DFT results

Ag2MgGeSe4 [I-4] by r2SCAN+rVV10 => formation enthalpy -0.52 eV atom⁻¹
Ba₅Nb₄O₁₅ [P3̄m1, no. 164] by r2SCAN => formation enthalpy -3.21 eV atom⁻¹
Rb2Cu2SnTe4 [Fmm2] by r2SCAN => formation enthalpy -0.57 eV atom⁻¹
MgₓZn₁₋ₓV₂O₆ (x = 0.714) [C2/m, no. 12], substitutionally disordered alloy by r2SCAN => formation enthalpy -2.57 eV atom⁻¹
GaIn4As5 [Cm] by LDA => formation enthalpy -0.22 eV atom⁻¹
YInTe2 [Pmmn] by r2SCAN+rVV10 => formation enthalpy -1.10 eV atom⁻¹
Ta₃Ru₈Sn₅ [Cm, no. 8] by r2SCAN => formation enthalpy -0.28 eV atom⁻¹
HfNi₂Cu [I4̄m2, no. 119] by PBEsol => formation enthalpy -0.38 eV atom⁻¹
LaSeI [R3̄m, no. 166] by r2SCAN => formation enthalpy -2.09 eV atom⁻¹
Zr₂MnIr₃Si₄ [P4̄m2, no. 115] by r2SCAN => formation enthalpy -0.90 eV atom⁻¹
LuTaS4 [P2/m] by rVV10 => formation enthalpy -1.47 eV atom⁻¹
B1 lithium hydride by revPBE => formation enthalpy -0.35 eV atom⁻¹; vs measured: formation enthalpy = -90.54 kJ/mol (298.15 K)
Ge₂Te₃ [P3̄1m, no. 162] by optB86b-vdW => formation enthalpy -0.03 eV atom⁻¹
SrSe2O5 [P-1] by r2SCAN => formation enthalpy -1.58 eV atom⁻¹
BiSI (bismuth thioiodide) [P3m1, no. 156] by r2SCAN+rVV10 => formation enthalpy -0.46 eV atom⁻¹; vs measured: BiSI (Pnma): formation enthalpy = -116.3 kJ/mol (powder, 298 K, decomposition pressure measurements)
Zr₈NS₂ [C2/m, no. 12] by r2SCAN => formation enthalpy -0.99 eV atom⁻¹